Simulation summary

crystal, space group, system, method, remark, result, observed
lutetium oxide chloride (LuOCl), R-3m, -, r²SCAN, -, volumetric mass density 6.59 g/cm3; energy relative to the most stable decomposition products -97 meV per atom; energy of cohesion 6.17 eV atom⁻¹, -
Sb₂TeTh₃, P4/mmm, -, r²SCAN, -, volumetric mass density 10.21 g/cm3; energy relative to the most stable decomposition products 93 meV per atom; energy of cohesion 5.25 eV atom⁻¹; density of states at the Fermi level 0.48 per eV per atom, -
Rb₂Se₄Te, C2/m, -, HSE06, -, calculated band gap 1.67 eV, -
Be₃F₉KMg, R3, -, r2SCAN0, -, calculated minimum direct energy gap 11.11 eV; volumetric mass density 2.23 g/cm3; energy relative to the most stable decomposition products 11 meV per atom, -
Heusler TiNi2Ga, Fm-3m, -, PET-OMAD-S (machine-learned potential), without LO-TO splitting, highest optical phonon frequency at Γ 250 cm-1, -
Pd₃PtSc₄, Im-3m, -, PBEsol, -, formation energy per atom -0.99 eV atom⁻¹, -
O₂SnZn, I-42d, -, SevenNet-0 (machine-learned potential), -, min. optical phonon freq. at Γ (imag. as negative) -187.2 cm-1, -
CuZn3RhO5, P3m1, -, r²SCAN, -, formation energy per atom -1.28 eV atom⁻¹, -
Pb2La2O7, Fd-3m, -, r²SCAN, -, net magnetic moment μ 0.00 μB per atom, -
BeGe₂Li₄Zn, R3m, -, r²SCAN, -, volumetric mass density 3.89 g/cm3; energy relative to the most stable decomposition products 47 meV per atom; energy of cohesion 2.71 eV atom⁻¹, -
lanthanum orthophosphate (LaPO₄), I-42m, -, HSE06, -, calculated band gap 6.80 eV, LaPO4 (P21/c): optical gap 8.0 eV (host exciton creation energy near 10 K)
Ac₃BiO₆, P3m1, -, r²SCAN, -, volumetric mass density 9.28 g/cm3; energy relative to the most stable decomposition products 40 meV per atom; energy of cohesion 5.97 eV atom⁻¹, -
Be₂NiSc, R-3m, -, PBE, -, calculated band gap 0.00 eV, -
CaBN, Cmcm, -, isotropic Eliashberg theory in PBEsol, -, isotropic Migdal–Eliashberg critical temperature 0.4 K, -
CaCuFe2O5, P21/m, -, r²SCAN, -, volumetric mass density 5.20 g/cm3; energy relative to the most stable decomposition products 36 meV per atom; energy of cohesion 5.09 eV atom⁻¹, -
NbO₄Tl, P2/c, -, r2SCAN+rVV10, -, calculated band gap 2.66 eV, -
SbSnTi, Fddd, -, r²SCAN, -, net magnetic moment μ 0.00 μB per atom, -
B₄OsW, P-6m2, -, PBE, -, formation energy per atom -0.29 eV atom⁻¹, -
MnNiO₂, R-3m, -, "r2SCAN+U fit to orders, Monte Carlo", -, T_N (fit to magnetic configurations) 278 K, -
BeMn₂Ni₂, I4/mmm, -, r2SCAN+rVV10, -, formation energy per atom -0.26 eV atom⁻¹, -
Li4ZnP2, R3m, -, HSE06, -, net magnetic moment μ 0.00 μB per atom, -
AuCu3-type In₃Y, Pm-3m, at 4 GPa, r²SCAN, -, electron-phonon coupling constant λ 0.431; electron mean free path (EMFP) at 300 K 10.97 nm, -
Br₁₂K₂Pt₅, P-1, -, HSE06, -, calculated minimum direct energy gap 2.47 eV, -
Cu₄S₅, P6₃/mmc, -, PBE, -, volumetric mass density 4.38 g/cm3; energy relative to the most stable decomposition products 26 meV per atom; energy of cohesion 3.42 eV atom⁻¹; density of states at the Fermi level 0.37 per eV per atom, -